Computed values

Task: estimate the r²SCAN result for NbSiAs (space group P4/nmm).
Answer: volume 16.2 Å³ per atom
Experimentally, it has a volume of 16.04 Å³/atom (diffraction).

Q: What does r²SCAN with HSE06 band edges give for a Zr-on-Y substitution in perovskite YGaO3 (space group Pnma, orthorhombic) (remark: further charges may be stable)?
A: The emission width at 300 K (hole capture at charge 0) is 0.65 eV.

Q: What does r²SCAN+U give for Sc3MoO7 (scandium molybdenum oxide) (space group C2221, orthorhombic)?
A: The Curie temperature is 7.2 K, the mean field temperature is 21 K, the Curie Weiss temperature is 21 K, the magnon bandwidth is 24 meV, the spin wave stiffness is 15 meV Å² and the exchange stiffness is 0.05 pJ/m.

Q: What does r²SCAN+rVV10 with HSE06 band edges give for a Br vacancy in K2SeBr6 (space group P4/mnc, tetragonal) (8h site at (0.21, 0.3, 0))?
A: The unpaired electrons (charge +1) is 0.00, the unpaired electrons (charge 0) is 1 and the unpaired electrons (charge -1) is 0.00.